First-principles data

Q: What does r2SCAN give for VSiAs (space group P4/nmm)?
A: The ΔHf is -0.46 eV/atom.

Q: What does HSE06 give for Y3Al (space group Pm-3m) (remark: doubtful: it includes the strain energy of another functional's geometry)?
A: The ΔHf is -0.19 eV/atom.

Q: What does r2SCAN give for Bi4MnS7 (space group C2/m)?
A: The ΔHf is -0.54 eV/atom.

Task: estimate the r2SCAN result for a disordered solid solution of Cu2Zn0.25Mg0.75SiSe4 (space group Pmn21).
Answer: ΔHf -0.60 eV/atom

Q: What does r2SCAN give for Sc3Ni7Zn2 (space group R-3m)?
A: The ΔHf is -0.43 eV/atom.

Q: What does r²SCAN+rVV10 give for In2Sb2Te5 (space group P-3m1)?
A: The ΔHf is -0.27 eV/atom.

Q: What does r2SCAN give for SrLaMgRuO6 (space group Pc)?
A: The ΔHf is -2.69 eV/atom.

Task: estimate the r²SCAN+rVV10 result for PdIn6Sn2 (space group Amm2).
Answer: ΔHf -0.13 eV/atom

Task: estimate the r2SCAN result for Pb4Bi2O (space group I4/mmm).
Answer: ΔHf -0.27 eV/atom

Task: estimate the r2SCAN result for SrAg10Al2 (space group Immm).
Answer: ΔHf -0.10 eV/atom

Q: What does r2SCAN give for Ni6GaAl2 (space group P-3m1)?
A: The ΔHf is -0.38 eV/atom.

Q: What does HSE06 give for Ru3AgCu2 (space group P4/mmm)?
A: The ΔHf is 0.57 eV/atom.

Q: What does r²SCAN+rVV10 give for C30H32N2 (space group P-1)?
A: The ΔHf is -0.03 eV/atom.

Q: What does HSE06 give for Mg2SnTa2O9 (space group R-3c)?
A: The ΔHf is -2.62 eV/atom.

Q: What does r2SCAN give for K2LiOCl (space group P4/mmm)?
A: The ΔHf is -1.77 eV/atom.

Task: estimate the r²SCAN+U result for ZrMoO4 (space group I41/amd).
Answer: ΔHf -2.90 eV/atom

Task: estimate the r²SCAN+rVV10 result for IrZn2Sb (space group P63cm).
Answer: ΔHf -0.09 eV/atom

Q: What does r2SCAN give for Eu4B4O11F2 (space group C2/c)?
A: The ΔHf is -3.09 eV/atom.

Q: What does r2SCAN give for Y4GaSeS2 (space group P2/m)?
A: The ΔHf is -1.84 eV/atom.

Task: estimate the r2SCAN result for Ca3Pd2Ge2 (space group Pbcm).
Answer: ΔHf -0.84 eV/atom

Q: What does WC give for Al3NP2 (space group P3m1) (remark: doubtful: it includes the strain energy of another functional's geometry)?
A: The ΔHf is -0.61 eV/atom.

Task: estimate the r2SCAN result for CaMg8Ni4 (space group I4/mmm).
Answer: ΔHf -0.08 eV/atom

Task: estimate the r²SCAN+rVV10 result for YZrSn (space group P4/nmm) (remark: doubtful: it includes the strain energy of another functional's geometry).
Answer: ΔHf -0.73 eV/atom

Task: estimate the r2SCAN result for CaCu2S2 (space group P-3m1).
Answer: ΔHf -1.10 eV/atom

Q: What does PET-OMat-S (machine-learned potential) give for YRh2P2 (space group P4/nmm)?
A: The ΔHf is -1.10 eV/atom.

Q: What does r²SCAN+rVV10 give for CsGa3Te8Cl12 (space group R32)?
A: The ΔHf is -0.98 eV/atom.

Q: What does r2SCAN give for Ga4Al5 (space group Cmmm)?
A: The ΔHf is 0.07 eV/atom.

Task: estimate the r²SCAN+U result for MnWO4 (space group I-4m2).
Answer: ΔHf -2.13 eV/atom
Experiment gives MnWO4 (P2/c) a formation enthalpy of -1305 kJ/mol (powder, 298.15 K).

Task: estimate the r2SCAN result for CaNi3As2 (space group C2/m).
Answer: ΔHf -0.59 eV/atom

Q: What does r2SCAN give for Ti6C4As (space group Cmcm)?
A: The ΔHf is -1.03 eV/atom.

Task: estimate the r²SCAN+rVV10 result for Fr6H5F (space group C2/m).
Answer: ΔHf -0.66 eV/atom

Task: estimate the PBEsol result for Cu5SnSb (space group P4/mmm).
Answer: ΔHf 0.10 eV/atom